Computed values

FrBaF3 [Pnma] was studied in hybrid DFT (HSE06), where its net spin moment equals 0.0 μB/atom. Within DFT (r2SCAN), NaCu3Te2 [R-3m] is found to have a calculated minimum direct energy gap of 0.62 eV. La13Sc11O36 [P-1] was studied in DFT (r2SCAN), where its E_form equals -3.8 eV atom⁻¹. LiSbF6 [R-3] was studied in r²SCAN+rVV10, where its mean atomic volume equals 12 Å³/atom. RbHgAuSe2 [Pccm] was studied in r²SCAN+rVV10, where its mean atomic volume equals 33 Å³/atom. Within DFT (LDA), YRh3Ga [Pm-3m] is found to have an electronic DOS in a window of about ±0.2 eV centered on the Fermi energy of 0.958 states/eV per atom. Within r²SCAN+rVV10, tavorite-type Fe(SO4)(OH) [C2/c] is found to have a maximum local magnetic moment of 3.91 μB, a volume magnetization μ0M of 0.00 T and an E(lowest non-FM order) − E(FM) of -105 meV per magnetic atom. When Fe(SO4)(OH) (Pnma) is measured, the ordered moment is 4.55 μB (for Fe, 4.2 K, neutron powder diffraction). Within DFT (r2SCAN), NaMnO2 [I-42d] is found to have a maximum local magnetic moment of 3.00 μB, a volume magnetization μ0M of 0.00 T and an E(lowest non-FM order) − E(FM) of -93.9 meV per magnetic atom. Experiment gives NaMnO2 (C2/m) an ordered moment of 2.92 μB (for Mn). Within PBE force theorem, Cr5O8 [C2/m] (transition: Curie) is found to have a force-theorem Weiss temperature of -149 K, a width of the magnon spectrum from force-theorem calculations of 178 meV and a spin-wave stiffness D from the magnetic force theorem of 139 meV Å². GaAl5Sb6 [Pm] was studied in LAK, where its calculated Eg equals 1.4 eV. Within DFT (r2SCAN), YOs [Pm-3m] is found to have a calculated density of 11.77 g/cm3, a cohesive energy of 6.12 eV atom⁻¹ and a density of states at the Fermi level of 1.059 per eV per atom. Within hybrid DFT (HSE06), Cs2Te2 [Pbam] is found to have a calculated minimum direct energy gap of 1.92 eV. Sc2GaN3 [Immm] was studied in vdW-DF-cx, where its calculated lowest direct bandgap equals 1.697 eV. Within PET-OMAD-S (machine-learned potential), wurtzite BeO [P63mc] is found to have an isotropic average of the lattice thermal conductivity tensor at 300 K of 346.6 W/m·K, a κL perpendicular to c at 300 K of 347.9 W/m·K, a c-axis lattice thermal conductivity at 300 K of 344.0 W/m·K and an orientation-averaged phonon thermal conductivity at 300 K for isotopically pure material of 353.6 W/m·K. In the lab, BeO (P63mc) shows a thermal conductivity of 260 W/(m K) (wurtzite), a thermal conductivity of 370 W/(m K) (bromellite, in the basal plane) and a thermal conductivity of 272 W/(m K) (300 K, 99.5% BeO). Within r²SCAN+rVV10, CsSb [P212121] is found to have a calculated density of 4.57 g/cm3, an energy relative to competing phases of -36 meV/atom and a cohesive energy of 2.41 eV atom⁻¹. Measurements on CsSb (P212121) find a density of 4.58 g/cm³ (X-ray). Within vdW-DF3-opt2, Bi2As [P-3m1] is found to have a calculated density of 8.97 g/cm3 and a density of states at the Fermi level of 0.13 per eV per atom. PON [C2] was studied in DFT (r2SCAN), where its calculated density equals 2.67 g/cm3, its energy relative to competing phases equals 6 meV/atom and its cohesive energy equals 4.95 eV atom⁻¹. Ti [P6/mmm] (-1% isotropic strain within the (0001) plane) was studied in DFT-PBEsol (remark: without LO-TO splitting), where its top zone-centre optical mode equals 226 1/cm. Within DFT-PBEsol, Li2CaGeO4 [I-42m] (+4.5% isotropic strain within the (001) plane) is found to have a calculated lowest direct bandgap of 4.139 eV. Ir2CoGe [I4/mcm] was studied in DFT (r2SCAN), where its maximum local magnetic moment equals 1.71 μB, its volume magnetization μ0M equals 0.00 T, its magnitude of the spin polarisation P at the Fermi energy equals 0.0 % and its E(lowest non-FM order) − E(FM) equals -109 meV per magnetic atom. Within DFT (r2SCAN), Ag3Ta4O12 [Im-3] is found to have a maximum local magnetic moment of 0.18 μB, a volume magnetization μ0M of 0.05 T, a magnitude of the spin polarisation P at the Fermi energy of 100 % and an E(lowest non-FM order) − E(FM) of 2 meV per magnetic atom. Within DFT-PBEsol, AgTaO3 [R-3c] (-0.75% [0001] uniaxial strain) is found to have a mean high-frequency relative permittivity of 6.998 and a long-wavelength refractive index n∞ averaged over polarisation directions of 2.645. Within WC, MoP [I41md] (with the lattice vectors of TaP) is found to have an electronic DOS in a window of about ±0.2 eV centered on the Fermi energy of 0.656 states/eV per atom and a Fermi velocity averaged over the Fermi surface of 3.772 10⁵ m/s. Rb2Hg3Sn2F12 [C2/m] was studied in an independent-particle absorption spectrum (r²SCAN+rVV10, shifted to HSE06's gap), where its birefringence Δn at 589 nm equals 0.529, its 589 nm refractive index equals 1.85 and its calculated absorption onset relative to the band gap equals 0.10 eV. LiBe2FeO4 [R-3m] was studied in r²SCAN+U, where its compression modulus equals 163 GPa. Within DFT-PBE, K4I3Cl [Pm-3m] (remark: doubtful: the cell and its end members may not have kept one structure) is found to have an excess enthalpy over a mechanical mixture of Fm-3m KCl and Fm-3m KI of 31.55 meV/atom. Within r²SCAN+rVV10, UAsTe [P4/nmm] is found to have a mean atomic volume of 26 Å³/atom. When it is measured, the volume is 25.36 Å³/atom (diffraction). Y6Ni2Ga [Immm] was studied in DFT (r2SCAN), where its E_form equals -0.3 eV atom⁻¹. Within DFT-PBEsol, ScInN2 [R-3m] (+1% isotropic strain within the (10-10) plane) is found to have an E_strain of 2.753 meV/atom and a half-trace of the in-plane stress tensor (compression negative) of 3.830 GPa. The (010) surface of FeNiB2 [Pmc21] (11.7 Å film) was studied in MACE-MPA-0 (machine-learned potential), where its surface energy σ equals 2.3 J m-2. Within DFT-PBE, Ta3Co5B2 [P4/mbm] is found to have a calculated density of 12.44 g/cm3, an energy relative to competing phases of 76 meV/atom, a cohesive energy of 6.60 eV atom⁻¹ and a density of states at the Fermi level of 0.91 per eV per atom. Within DFT (r2SCAN), Cs3LaI4Br2 [P-4] (remark: without LO-TO splitting) is found to have a top zone-centre optical mode of 156 1/cm.